Simulation summary

Ca4PtGa3 (No. 25) by r2SCAN meta-GGA -> minimum Pt–Ga interatomic distance 2.51 angstrom, NN Ga–Ga separation 2.64 angstrom, minimum Ca–Pt interatomic distance 3.02 angstrom, minimum Ca–Ga interatomic distance 3.07 angstrom
In2Ga3Bi (C2/m) by r2SCAN meta-GGA -> reflectivity for light of wavelength 450 nm 74 %, reflectivity for light of wavelength 550 nm 73 %, reflectivity for light of wavelength 633 nm 74 %, reflectivity for light of wavelength 650 nm 74 %
Ba2SrSiO (No. 123) by r2SCAN+rVV10 -> volume 28.8 A^3/atom
Ca2PBr (No. 166), constrained to the Ca2PI lattice by DFT-LDA -> second-order elastic constant C33 48.56 GPa, second-order elastic constant C44 11.60 GPa, Voigt-Reuss-Hill Poisson ratio ν_VRH 0.240, longitudinal wave speed cL in a polycrystal 4.232 km/s, transverse elastic wave velocity in the polycrystal 2.475 km/s, θD from elastic constants 271.4 K
GdV2O4 (No. 141) by Boltzmann equation in r2SCAN -> wave-like tunneling fraction of the lattice thermal conductivity at 300 K from the Boltzmann transport equation with r2SCAN 5.34 %, mean relative spectral width of the phonon modes at 300 K from Boltzmann transport theory at the r²SCAN level 1.46 %
rock-salt NbN (100)/K2UO4 (001) by r2SCAN+rVV10 with HSE06 band edges (remark: this method failed a lab check: a barrier's change between two metals on one substrate) -> n-type SBH 0.670 eV, p-type SBH 2.61 eV
Zr2Co2Zn (No. 71) by r2SCAN+SOC -> orbital moment μL of Zr for b-axis magnetisation -0.002 μB, orbital moment μL of Co for b-axis magnetisation 0.042 μB
PdSc7B24O48 (P1) by r2SCAN meta-GGA -> modulus of elasticity in shear 27 GPa, E 68 GPa
Ca2Co2RhIr2B4 (No. 69) by r2SCAN meta-GGA -> mean imaginary part of the interband dielectric function from 800 to 2500 nm 25
CaMg2AgIn4 (No. 166) by r2SCAN meta-GGA -> average net Bader charge per Ca atom 1.31 e, average net Bader charge per Mg atom 1.40 e, average net Bader charge per Ag atom -0.38 e, average net Bader charge per In atom -0.93 e
In2AsP (001)–Ni2Si interface by r2SCAN meta-GGA -> interface energy per unit area 1.29 J/m2
Ca2GaBi4 (No. 139), neutral point defect Ga_Bi, 28-atom supercell, referenced to the pure elements by r2SCAN meta-GGA -> energy of formation 0.59 eV
Nb2O5 (No. 5) by r2SCAN meta-GGA -> upper limit of the energy barrier to polarisation reversal 86.6 meV per atom, upper limit on the depth of the polar energy well -287 meV per atom, energy of the nonpolar reference structure relative to the polar phase 86.6 meV per atom
Rb2SnMg2Te4 (C2/m) by PET-OMat-S (machine-learned potential) -> Hill-averaged shear modulus GH 10.03 GPa, E_VRH 25.42 GPa, Voigt-Reuss-Hill Poisson ratio ν_VRH 0.267, longitudinal wave speed cL in a polycrystal 2.745 km/s, transverse elastic wave velocity in the polycrystal 1.548 km/s, θD from elastic constants 153.3 K
NbRh2Pt (P4/mmm) by r2SCAN meta-GGA -> mean imaginary part of the interband dielectric function from 800 to 2500 nm 35
NbSe2I2 (No. 12) by HSE06 hybrid DFT -> calculated lowest direct bandgap 1.89 eV
Ta7W5 (P4/mmm), (112) surface by r2SCAN meta-GGA -> electron work function 4.41 eV
Ba3SeF3 (R-3), at 300 K by r2SCAN+rVV10 -> lattice thermal conductivity along the a axis within a single 100 nm grain 1.7 W m-1 K-1, lattice thermal conductivity κL of an individual 100 nm crystallite along the b axis 1.7 W m-1 K-1, κL along c in a single 100 nm grain 1.9 W m-1 K-1
Ga4NP2As (No. 115), point defect S_As, sublattice concentration 1/4 by DFT (PBEsol) -> calculated occupied-unoccupied gap 0.000 eV, calculated widest gap in the density of states around EF 0.230 eV
Ag3Au2Zn3 (Pmmm) by r2SCAN meta-GGA -> calculated energy gap including spin-orbit interaction 0.00 eV
Ca3Pt4Zn4 (No. 71) by r2SCAN meta-GGA -> elastic stiffness C11 136 GPa, elastic stiffness C12 87.4 GPa, elastic stiffness C13 67.7 GPa, elastic stiffness C22 122 GPa, elastic stiffness C23 74.1 GPa, elastic stiffness C33 147 GPa
LaCo3Sn2 (No. 194) by r2SCAN meta-GGA -> density of states at the Fermi level with spin-orbit coupling 0.76 per eV per atom
zinc-blende CuCl (F-43m) by r2SCAN0 -> high-frequency dielectric constant 3.55 [experimental value: electronic permittivity 3.57 (square of refractive index)]
CSe2 (No. 15) by optPBE-vdW -> volume 31.8 A^3/atom
CuNiV4O12 (No. 5) by r2SCAN+U -> energy above the convex hull 10 meV per atom, density 3.67 g cm⁻³
Nb3Al (No. 123) by HSE06 hybrid DFT -> electronic DOS in a window of about ±0.4 eV centered on the Fermi energy 0.518 states/eV per atom, maximum zone-centre vibrational frequency of the computational cell 316.1 cm^-1
chalcopyrite CuBSe2, B 1s core-level photoemission by HSE06 hybrid DFT -> core-level binding energy referenced to the VBM 189.59 eV
MoTe2 (P21/m), dilute Ti solute by r2SCAN+rVV10 (remark: it replaces Mo) -> solution energy referenced to the solute chemical potential at saturation 0.68 eV, ΔV 1.4 Å³ per solute atom
K3Ta2BiO9 (No. 164) by HSE06 hybrid DFT -> lowest ω_opt(Γ) (< 0 if imaginary) 136.8 cm^-1
CuNiBi2In8 (No. 139) by rVV10 (remark: doubtful: it includes the strain energy of another functional's geometry) -> NiBiIn4–CuBiIn4 mixing energy (P4/mmm endmembers as reference) 1.412 meV per atom
AlVTe2O8 (P21/c), on the r2SCAN+rVV10 structure by HISS -> calculated lowest direct bandgap 4.46 eV [experimental value: band gap 2.9 eV (UV-vis diffuse reflectance)]
SrTaO3 (Imma) by HSEsol -> volume 12.7 A^3/atom